[HSEsol] α-NaOH (Cmcm, orthorhombic), -1% [100] uniaxial strain: calculated E_g^dir = 4.436 eV
[PBEsol with the coupling to phonons] ThZrSb (I4/mmm): electronic specific heat coefficient γ = 6.60 mJ/(mol K²)
[r²SCAN] sodium platinum antimonide (Na3Pt3Sb2) (R-3m, rhombohedral): calculated energy band gap = 0.0 eV
[PET-MAD (on structures that it relaxed, not DFT)] LaCu2Sn2 intermetallic (P4/nmm, tetragonal), (1 1 2) slab: activation energy for dissociative chemisorption of H2(g) (ML potential energies and geometries) = 0.07 eV, H2 dissociation barrier from the adsorbed state, with energies and relaxed structures from a machine-learned interatomic potential = 0.18 eV
[r²SCAN] Hf4Re3Be5 (P63/mmc): density = 12.35 g/cm³, decomposition energy ΔE_d (compound minus competing phases) = 125 meV atom⁻¹, cohesive energy = 5.82 eV atom⁻¹, total DOS at the Fermi energy = 0.58 per eV per atom
[r²SCAN] LaNiAsN (P4/nmm, tetragonal): magnetic moment = 0.0 μB per atom
[GGA-PBEsol] K4Mg4Sb3P (I4mm, tetragonal) (remark: doubtful): average ε_∞ = 7.368, polarization-averaged long-wavelength refractive index = 2.714
[GGA-PBE] CrSbS3 (Pnma): calculated energy band gap = 0.9 eV [measured: band gap 0.9 eV (resistivity against temperature)]
[DD-r2SCANH with spin-orbit coupling] CaI2 (P-3m1): calculated energy band gap = 5.4 eV [measured: band gap 6.0 eV]
[r²SCAN] NaBiTeO6 (P312, trigonal): electron Fröhlich coupling constant α = 1.78, electron Fröhlich polaron binding energy E_pol = 101.6 meV, Fröhlich hole–LO-phonon coupling constant α = 5.49, large hole polaron binding energy = 342.0 meV, mean LO-phonon energy E_LO = 56 meV, high-frequency relative permittivity used in polaron modelling = 3.65
[r²SCAN] rubidium aluminum fluoride (Rb3AlF6) (Fm-3m, cubic): density = 3.79 g/cm³, decomposition energy ΔE_d (compound minus competing phases) = 5 meV atom⁻¹, cohesive energy = 4.52 eV atom⁻¹
[r2SCAN+rVV10] mercury niobium oxide (HgNbO3) (P-3, trigonal): magnetic moment = 0.0 μB per atom
[r2SCAN+rVV10] RbAuSnPo3 (P4cc, tetragonal): calculated energy band gap = 0.7 eV
[GGA-PBEsol] Al2BAs3 (I-4m2), -0.5% biaxial strain in the (110) plane: lowest optical phonon frequency at Γ (imaginary shown as negative) = 78.72 1/cm, Tr(κ_L)/3 at 300 K = 38.27 W/(m·K), 300 K lattice thermal conductivity (LTC) transverse to the c axis = 44.75 W/(m·K), average κ_L at 300 K (isotopically pure) = 38.65 W/(m·K)
[r²SCAN] RbIBr2 (P21/m): high-frequency dielectric constant = 3.95
[HSE] lithium thallium telluride (LiTlTe) (Pnma, orthorhombic): calculated energy band gap = 1.5 eV